Calculated properties

- NaPuMo2O8 (space group I-4): DFT-HSE06 calculated least direct gap 2.47 eV
- Cu2NiTeO6 (space group I212121): r2SCAN+U calculated least direct gap 1.74 eV, calculated band gap with spin-orbit coupling 1.71 eV
- WOCl4 (space group I4): vdW-DF2 calculated least direct gap 1.87 eV
- kesterite Cu2ZnGeS4 (space group I-4), on the r2SCAN structure: CAM-B3LYP calculated least direct gap 4.62 eV [observed: band gap 2.25 eV (single crystal, spectroscopic ellipsometry at room temperature)]
- Cs4CmO4 (space group C2/m): DFT-HSE06 calculated least direct gap 1.97 eV, calculated band gap with spin-orbit coupling 1.85 eV
- CsTe4 (space group P21/c): DFT-HSE06 calculated least direct gap 0.90 eV, calculated band gap with spin-orbit coupling 0.77 eV, calculated least direct gap with spin-orbit coupling 0.77 eV
- Ba2SnGeO6 (space group Fm-3m): DFT-HSE06 calculated least direct gap 1.79 eV, calculated band gap with spin-orbit coupling 1.78 eV
- NiGaAlO4 (space group Imma): DFT-HSE06 calculated least direct gap 3.80 eV
- Ba4Ge3S9Cl2 (space group P63), on the r2SCAN+rVV10 structure: DFT-HSE06 calculated least direct gap 3.82 eV [observed: band gap 2.91 eV (hexagonal)]
- Ag7MnF12 (space group P-1): DFT-HSE06 calculated least direct gap 0.51 eV
- TiSn(BO3)2 (space group R-3): DFT-HSE06 calculated least direct gap 3.27 eV
- Fe3Al2Si3O12 garnet: PBE+D3 (remark: D3 may have made this false) calculated least direct gap 0.10 eV
- MgCo2(PO4)2 (space group C2/c): r2SCAN+U calculated least direct gap 3.10 eV
- SbOF (space group P21/m): DFT-HSE06 calculated least direct gap 4.37 eV, calculated band gap with spin-orbit coupling 4.25 eV, calculated least direct gap with spin-orbit coupling 4.36 eV
- K3CuF6 (space group P-1): DFT-HSE06 calculated least direct gap 4.38 eV
- HgCd2ZnO4 (space group P1): DFT-HSE06 calculated least direct gap 1.44 eV, calculated band gap with spin-orbit coupling 1.46 eV